Calculated properties

wurtzite zinc(II) oxide | r2SCANh | calculated smallest direct gap: 2.139 eV; vs lab value: band gap 3.44 eV
2H-silicon carbide | PBE0@PBE | calculated smallest direct gap: 5.731 eV; vs lab value: SiC (3C, F-43m): smallest direct gap 5.8 eV (X5v-X1c critical point transition, assigned with band calculation, reflectivity)
Ga2AlP3, (010) film, about 12 Å thick ({110} on the underlying cubic axes) | HSE06@PBE | calculated smallest direct gap: 2.471 eV
CsRbO in F-43m | GW (G0W0 from PBEsol) | calculated smallest direct gap: 3.381 eV
FeSi-type osmium monosilicide | DFT-HSE06 | calculated smallest direct gap: 1.206 eV; vs lab value: band gap 0.34 eV (direct)
wurtzite boron phosphide, biaxially strained by -1.2% in the (11-20) plane | DFT-PBE | calculated smallest direct gap: 2.571 eV; vs lab value: BP (F-43m): smallest direct gap 4.25 eV (film, photo- and electroreflectance)
KSnP in P6_3mc | GW (G0W0 from PBE) | calculated smallest direct gap: 1.673 eV
ScAlN2 in P-4m2, in the GaAlN2 lattice | DFT-PBE | calculated smallest direct gap: 2.914 eV
La2O2Se in P-3m1, +0.75% uniaxial strain along [0001] | HSE06@PBE | calculated smallest direct gap: 3.909 eV
AlB2N2P in P3m1, +1.5% biaxial strain parallel to (0001), zero out-of-plane strain | PBE0 | calculated smallest direct gap: 3.018 eV
Ba2ZrTiO6 in P4/mmm, ε_[001] = +1%, uniaxial | DFT-r2SCAN | calculated smallest direct gap: 2.742 eV
PbCl2-type barium iodide | DFT (LDA) | calculated smallest direct gap: 2.948 eV